DFT results

We ran DFT (PBEsol) on D019 Ti₃Ga (No. 194) (remark: doubtful: differences from other cells or methods may come from unequal k-meshes, smearings or other settings) and found that its heat capacity C_p at room temperature is 93.04 J/(mol K) and its standard entropy at 298.15 K is 111.76 J/(mol K).
We ran DFT (PBEsol) on rock-salt YBi and found that its heat capacity C_p at room temperature is 49.40 J/(mol K) and its standard entropy at 298.15 K is 87.24 J/(mol K).
When rock-salt RbCl (Fm-3m) (at 1 GPa) is calculated with DFT (PBE), the heat capacity C_p at room temperature is 50.88 J/(mol K) and the standard entropy at 298.15 K is 93.62 J/(mol K). Experiment gives RbCl (Fm-3m) at ambient pressure a standard entropy of 95.9 J/(mol K) (298.15 K, evaluated compilation). Experiment gives RbCl (rock salt, Fm-3m) at ambient pressure a heat capacity of 51.6 J/(mol K) (298 K).